Simulation summary

r2SCAN gives Y2Be2O5 in Pc, No. 7 a magnetization M of 0.00 μB/atom.
r2SCAN+rVV10 gives La2TiTeS4 in Pnma, No. 62 an E_f of -1.99 eV atom⁻¹.
Boltzmann equation in PET-MAD, on a structure that the potential relaxed and DFT didn't gives Cs2RbSbO3 in P21, No. 4 (temperature: 300) an average phonon thermal conductivity at 300 K from Boltzmann transport with an ML potential of 0.50 W/(m K), a lattice thermal conductivity (LTC) along the highest-LTC direction, MLFF-based BTE, 300 K of 0.54 W/(m K), a Boltzmann-transport lattice thermal conductivity κ_l along the poorest-conducting direction at 300 K from a machine-learned force field of 0.48 W/(m K), a ratio of maximum to minimum directional lattice thermal conductivity at 300 K from the Boltzmann transport equation with a machine learning interatomic potential of 1.12, a mean phonon thermal conductivity κ_ph at 300 K for isotopically pure material (Boltzmann transport, machine-learned force field) of 0.50 W/(m K) and an average phonon broadening relative to mode frequency at 300 K from the BTE with a machine-learning force field of 7.0 %.
HSE06 predicts that TiRhAs in F-43m has a calculated E_g (direct) of 2.37 eV.
PBEsol predicts that D022-TiGa3 in I4/mmm, No. 139 (-0.5% biaxial strain in the (001) plane) has a calculated VBM–CBM gap of 0.00 eV. As measured, unstrained TiGa3 (tetragonal, I4/mmm) has a band gap of 0 eV (a metal, no gap).
a thermal average over PBEsol's bands (fitted to HSE06's) gives 2H-tungsten sulfide selenide (carriers: holes) a hole transport effective mass m*_σ from HSE06 bands of 0.703 mₑ.
r2SCAN+rVV10 predicts that CrTeCl in I41md, No. 109 has a DOS effective mass of electrons m_de of 1.33 mₑ, an electron effective mass in the lightest direction of 0.83 mₑ, an electron effective mass in the heaviest direction of 0.93 mₑ, a splitting between the lowest and next conduction bands at the conduction band minimum of 0.04 eV, a density of states effective mass of holes m_dh of 1.55 mₑ and a smallest principal effective mass of holes of 1.29 mₑ.
r2SCAN+rVV10 predicts that Lu3Zn2P3S2 in R3m, No. 160 has a cell volume per atom of 20.5 A^3/atom.
PBEsol gives Ru2GeTa in P4/mmm a maximum atom-resolved spin moment of 0.000 Bohr magnetons, a ⟨ρλ⟩ (orientational average) of 9.219 10⁻¹⁶ Ω m² and a basal-plane resistivity scaling figure of merit (ρ_0λ) of 6.914 10⁻¹⁶ Ω m².
PBE gives ordered Ge0.25Si0.75C in Pmn21, No. 31 a ρ_calc of 3.90 g/cm3, a decomposition energy ΔE_d (compound minus competing phases) of 115 meV atom⁻¹ and a cohesive energy of 6.14 eV atom⁻¹.
PBEsol+DMFT at 600 K, paramagnetic gives CaCu3Co4O12 in Im-3, No. 204 (double counting: following, kelvin: 600) a band gap of the paramagnetic state from DMFT of 0.0 eV, an effective mass enhancement from dynamical mean-field theory of 1.5, a Sommerfeld constant per formula unit calculated within DMFT of 74.9 mJ/(mol K²), a maximum persistent local magnetic moment along one axis in the paramagnetic state (DMFT) of 0.4 Bohr magnetons and a largest DMFT instantaneous on-site magnetic moment (z component) of 1.36 Bohr magnetons.
r2SCAN gives Au5Cd in C2/m, No. 12 a width of the spectral range with hyperbolic behavior of 0.00 eV, a chroma of 29, a color coordinate L* of 89, an a* (CIE 1976 L*a*b*) of 9, a color coordinate b* of 27 and a lowest of the three principal plasma energies of 8.34 eV.
a calculation of effective masses (r2SCAN on HSE06's structure, without spin-orbit coupling) gives Cd2As3I in C2/c, No. 15 a smallest principal effective mass of holes of 0.45 mₑ, a hole effective mass in the heaviest direction of 1.15 mₑ, a separation ΔE between the top valence band and the next lower band at the hole band edge of 0.62 eV, a minimum energy separation to the next conduction band for states near the CBM of 0.81 eV, a minimum VB1–VB2 splitting over states near the VBM of 0.38 eV and a larger of the average electron and hole effective masses in r2SCAN of 0.71 mₑ.
HSE06+D3 predicts that CaZn2BiSb in P3m1 has a cell volume per atom of 25.0 A^3/atom.
PBEsol gives La2O2Te (lanthanum oxytelluride) in I4/mmm, No. 139 (+3% biaxial strain in the (001) plane) (remark: doubtful) a reciprocal of the direction-averaged inverse hole effective mass of 0.520 mₑ.
r2SCAN gives Li6SbAs in I41/amd a ρ_calc of 3.10 g/cm3, a decomposition energy ΔE_d (compound minus competing phases) of 26 meV atom⁻¹ and a cohesive energy of 2.62 eV atom⁻¹.
PBEsol gives AlNbC in R3m, No. 160 a ⟨ρλ⟩ (orientational average) of 19.44 10⁻¹⁶ Ω m², a basal-plane resistivity scaling figure of merit (ρ_0λ) of 17.39 10⁻¹⁶ Ω m², a ρ × λ parallel to the c axis of 25.41 10⁻¹⁶ Ω m², a VRH Poisson's ratio of 0.213, a polycrystalline longitudinal elastic wave velocity v_l of 7.973 km s⁻¹ and a transverse acoustic velocity v_T in polycrystalline form of 4.815 km s⁻¹.
r2SCAN predicts that BaAg4As2 in R-3m, No. 166 has a ρ_calc of 7.69 g/cm3, a cohesive energy of 3.15 eV atom⁻¹ and a total density of states (TDOS) at E_F of 0.084 per eV per atom.
r2SCAN gives Mn4Fe3ZnC2 in I4/mmm, No. 139 a ρ_calc of 6.72 g/cm3, a decomposition energy ΔE_d (compound minus competing phases) of 106 meV atom⁻¹, a cohesive energy of 4.32 eV atom⁻¹ and a total density of states (TDOS) at E_F of 0.56 per eV per atom.
r2SCAN+D4 gives TiTeO4 in C2/c, No. 15 a cell volume per atom of 12.0 A^3/atom.
PBEsol predicts that AgAl in P-6m2, No. 187 has a cell volume per atom of 16.2 A^3/atom. When AgAl (R-3m) is measured, the volume is 17.18 Å³/atom (diffraction).
PBE+D3(BJ) predicts that a sheet of CuHFCl in R3m (3 layers) has an out-of-plane distance between the outermost atoms of 14.60 Å and a mean interlayer spacing ⟨d⟩ of 5.684 Å.
r2SCAN gives Rb2Ge2O5 in R32, No. 155 an E_f of -1.90 eV atom⁻¹.
r2SCAN predicts that Re4Os3Ir3Al10 in P4mm, No. 99 has a cell volume per atom of 13.8 A^3/atom.